First-principles data

formula; space group; system; method; result; measured
trigonal Sr2H3Cl; P-3m1; -; r²SCANh; average volume per atom 17 Å3/atom; -
rhombohedral InBPSb; R3m; biaxially strained by +1.5% in the (0001) plane; vdW-DF-C09; conduction-band effective mass 0.18 m_0; -
tetragonal Hf2TaNbC4; P4/mmm; -; MACE-MPA-0 (machine-learned potential); B0 313 GPa; -
fcc Al; -; P = 15 GPa; PBE+D4; "DOS within ~0.2 eV of EF 0.337 states/eV per atom; mean Fermi speed 14.79 10⁵ m/s; direction-averaged ωp 12.40 eV; orientation-averaged ρλ product 5.194 10⁻¹⁶ Ω m²"; Al (Fm-3m) at ambient pressure: plasma energy = 12.5 eV (298 K, intraband Drude strength, optical), product of resistivity and mean free path = 7.6 10⁻¹⁶ Ω m² (single crystal, by Fuchs' model, residual resistivity against thickness)
cubic LuTiF6; Fm-3m; -; r²SCAN; average volume per atom 17 Å3/atom; -
orthorhombic LaAcTi2O6; Imm2; -; r²SCAN; average volume per atom 13 Å3/atom; -
rhombohedral NbV3O6; R3; transition: Curie; r²SCAN+U fit to orders, Monte Carlo; TC (energy-mapping method) 386 K; -
tetragonal FeSb2; I4/mcm; -; r²SCAN; E_f 0.2 eV/atom; FeSb2 (Pnnm): formation enthalpy = -15.1 kJ/mol, or -0.0522 eV/atom (298 K)